{"formula": "B1 cadmium oxide", "xc": "DFT-PBE", "average volume per atom [Å^3/atom]": 13.5, "expt.": "volume = 12.95 Å³/atom (diffraction)"}
{"formula": "thallium antimony sulfide (TlSbS2)", "sg": "P2_1/m, #11", "xc": "DFT-HSE06", "average volume per atom [Å^3/atom]": 27.2, "expt.": "TlSbS2 (P-1): volume = 26.66 Å³/atom (diffraction)"}
{"formula": "HInO2", "sg": "Pmn2_1, #31", "xc": "DFT-PBEsol", "average volume per atom [Å^3/atom]": 9.9, "expt.": "volume = 9.80 Å³/atom (diffraction)"}
{"formula": "K2Na(NO3)3", "sg": "P3_1, #144", "xc": "r2SCANh", "average volume per atom [Å^3/atom]": 14.1}
{"formula": "NiAs-type PtSn", "sg": "P63/mmc", "case": "at 2 GPa", "xc": "optB88-vdW", "average volume per atom [Å^3/atom]": 21.1, "expt.": "PtSn (P63/mmc) at ambient pressure: volume = 19.91 Å³/atom (diffraction)"}
{"formula": "BaWO4", "sg": "P3121", "xc": "DFT-PBE", "average volume per atom [Å^3/atom]": 19.4}
{"formula": "In3GaSe2S2", "sg": "Pm, #6", "xc": "PET-OMat-S+D3(BJ) (machine-learned potential)", "average volume per atom [Å^3/atom]": 26.5}
{"formula": "carbon (C)", "sg": "Fd-3m, #227", "case": "+1.6% [001] uniaxial strain", "xc": "DFT-PBEsol", "average volume per atom [Å^3/atom]": 5.7, "expt.": "unstrained C (Fd-3m): volume = 5.67 Å³/atom (323 K, diffraction)"}
{"formula": "barium fluoride (BaF2)", "sg": "P-62m, #189", "xc": "DFT-r2SCAN", "average volume per atom [Å^3/atom]": 17.8, "expt.": "BaF2 (Fm-3m): volume = 19.86 Å³/atom (diffraction)"}
{"formula": "InGa2AlP4", "sg": "P-4m2, #115", "xc": "PBE+D3", "average volume per atom [Å^3/atom]": 22.0}
{"formula": "MgSc", "sg": "P4/mmm", "xc": "PET-MAD-S 1.6 (machine-learned potential)", "average volume per atom [Å^3/atom]": 23.4}
{"formula": "iron orthotitanate (Fe2TiO4)", "sg": "C2/m, #12", "xc": "r2SCAN+U", "average volume per atom [Å^3/atom]": 11.8, "expt.": "Fe2TiO4 (Fd-3m): volume = 11.14 Å³/atom (diffraction)"}